| formula | symmetry | case | theory | remark | result | lab value |
|---|---|---|---|---|---|---|
| Bi2O2(SO3) | P1 | - | r2SCAN | - | principal EFG component Vzz at the S site -19.1 ×10²¹ V/m²; asymmetry parameter of the electric field gradient at S 0.16; S NQCC (absolute value) 32.0 MHz; S NQR frequency ν_NQR (highest line) 16.1 MHz | - |
| Ga2SiS | I-42d, #122 | B on the Si site | HSE06 | - | (0/-) defect level above the top of the valence band 0.04 eV; (0/-) defect level below the bottom of the conduction band 2.07 eV | - |
| ZrScZn4 | P63mc, #186 | fixed ScAgZn4 cell | PBEsol | - | elastic stiffness constant C33 182.9 GPa; elastic stiffness constant C44 64.24 GPa; isotropic Poisson ratio (VRH) 0.284; longitudinal wave velocity of the polycrystalline aggregate 5.431 km s⁻¹; S-wave velocity of the polycrystalline material 2.983 km s⁻¹; Debye temperature derived from elastic moduli 397.8 K | - |
| γ-lithium beryllium silicate | - | - | r2SCAN | - | electronic contribution to the dielectric constant from r2SCAN 2.64 | - |
| VMo2AlC2 | P63/mmc | - | SevenNet-0 (machine-learned potential) | - | bulk elastic modulus 207 GPa | - |
| SrCaGe | P4/nmm, #129 | In on the Ca site, 1 of 8 replaced | r2SCAN | - | a 4.879 Å; cell parameter along the c axis 7.797 Å; mean distance between the dopant and its 4 nearest neighbours 3.005 Å; relative variation of the volume per atom -2.074 % | - |
| Hf2S3 (30-1) surface | Cc, #9 | Hf2S2.5 (out of Hf2S3) termination above Hf2S3 | r2SCAN | - | work function φ 3.66 eV | - |
| Pd5CuAu4 | P4/mmm, #123 | - | r2SCAN | - | nearest-neighbour bond length d(Pd–Cu) 2.59 Å; distance between nearest gold atoms 2.84 Å; nearest-neighbour bond length d(Pd–Au) 2.84 Å | - |
| ZnPtTeO6 | P-31c, #163 | - | r2SCAN | - | Te 5p orbital occupancy per atom 1.2; band center ε_5p − E_VBM of occupied Te states -6.29 eV; O 2p orbital occupancy per atom 5.0; band center ε_2p − E_VBM of occupied O states -3.64 eV | - |
| Y3BiO3 | C2/m, #12 | Cr on the Y site, Wyckoff 4i, x = 0.13, y = 0, z = 0.9, growth conditions giving the defect its lowest formation energy | r2SCAN with HSE06 band edges | further charges may be stable | ΔEf(q = -1) with the Fermi energy at the VBM 1.60 eV; ΔEf(q = -2) with the Fermi energy at the VBM 1.86 eV | - |
| Mg2Pd5As2 | P4/mmm, #123 | - | r2SCAN | - | N(EF) 0.31 per eV per atom | - |
| La6N3S4Br | Pnma, #62 | - | r2SCAN | - | nearest-neighbour bond length d(La–N) 2.20 Å; nearest-neighbour bond length d(La–S) 2.84 Å; nearest-neighbour bond length d(La–Br) 3.18 Å | - |
| Sr2YZn4Si4 | Immm, #71 | - | r2SCAN | - | N(EF) 0.35 per eV per atom | - |
| BiSb7Te12 | C2/m, #12 | - | r2SCAN+rVV10 | - | Te 5s orbital occupancy per atom 1.9; band center ε_5s − E_VBM of occupied Te states -11.35 eV; Te 5p orbital occupancy per atom 4.3; band center ε_5p − E_VBM of occupied Te states -2.85 eV | - |
| iron diboride | Pnma, #62 | - | HSE06 with spin-orbit coupling | - | E_inv (HSE06, negative for inverted bands) 1.39 eV; Eg (HSE06+SOC) 1.17 eV; topologically nontrivial band gap calculated with HSE06 0.00 eV | - |
| C15H6F4Hg2N2O | P21 | - | r2SCAN+rVV10 | - | cell volume per atom 12.4 A^3/atom | - |
| Cd2Pb3Sn3S8 | Pmm2, #25 | - | SCAN+rVV10 | doubtful: it includes the strain energy of another functional's geometry | alloy formation enthalpy from the Pmm2 parent compounds Pb5Sn3S8 and Cd5Sn3S8 18.56 meV per atom | - |
| BiRu2O6 | P-31m, #162 | - | r2SCAN shifted to the HSE06 gap | - | index of refraction at 589 nm for light polarized perpendicular to the c-axis 2.37; index of refraction for c-polarized light (589 nm) 1.92 | - |
| Ni3Si2 | Fdd2, #43 | - | r2SCAN | - | ε″ (interband, 3 eV) 12; ε″ (interband, 5 eV) 10 | - |
| amorphous In2O3–SnO2–ZnO (69.1 mol% In2O3, 14.1 mol% SnO2, 16.7 mol% ZnO) | - | - | r2SCAN+rVV10 | a learned potential made the glass; this method failed its lab check; its conductivities tend to be low | κAF(300 K) 0.804 W m-1 K-1; thermal diffusivity coefficient at room temperature 0.321 mm²/s | - |
| Mn2CoSn | Imm2, #44 | - | r2SCAN | - | total magnetic moment per atom 0.00 μ_B/atom | Mn2CoSn (F-43m): saturation moment per atom 0.745 μB (polycrystal, 5 K, SQUID) |
| C17H12N6O3S2 | C2/c, #15 | - | r2SCAN+rVV10 | - | principal EFG component Vzz at the S site -24.5 ×10²¹ V/m²; asymmetry parameter of the electric field gradient at S 0.77; S NQCC (absolute value) 41.1 MHz; S NQR frequency ν_NQR (highest line) 22.4 MHz | - |
| Sc6Ni2As | Immm, #71 | - | r2SCAN | - | formation energy -0.51 eV per atom | - |
| Sr2RuIrO6 | R-3, #148 | - | r2SCAN | - | Ru 4d orbital occupancy per atom 5.8; band center ε_4d − E_VBM of occupied Ru states -4.55 eV; Ir 5d orbital occupancy per atom 6.8; band center ε_5d − E_VBM of occupied Ir states -3.42 eV; O 2p orbital occupancy per atom 5.0; band center ε_2p − E_VBM of occupied O states -4.28 eV | - |